DFT results

We ran r²SCANh on A15 Cr₃Ir and found that its spin moment of Cr is 2.86 μB.
We ran revPBE+D3 on LiCrGe2O6 (P21/c) and found that its spin moment of Cr is 2.31 μB. In experiments on LiCrGe2O6 (P21/c), the ordered moment is 2.33 μB (monoclinic pyroxene, low-temperature, powder, for Cr, neutron diffraction).
When chromium germanium carbide MAX phase (P6₃/mmc) is calculated with r²SCANh, the spin moment of Cr is 2.27 μB.
When spinel mercury chromium sulfide is calculated with PBE+D3 (remark: D3 may have made this false), the spin moment of Cr is 2.67 μB. Measurements on it find an ordered moment of 2.71 μB (for Cr, 4.2 K).
When CrP₄ (chromium tetraphosphide) (C2/c) is calculated with HSEsol, the spin moment of Cr is 1.68 μB.
When orthorhombic heptachromium tricarbide is calculated with BEEF-vdW, the spin moment of Cr is 0.00 μB.
When AlB2-type chromium diboride is calculated with rev-vdW-DF2, the spin moment of Cr is 1.14 μB. In the lab, it shows an ordered moment of 0.5 μB (hexagonal C32 (AlB2-type), single crystal, for Cr, neutron scattering).
When A15 trichromium silicide is calculated with r²SCAN0, the spin moment of Cr is 3.44 μB.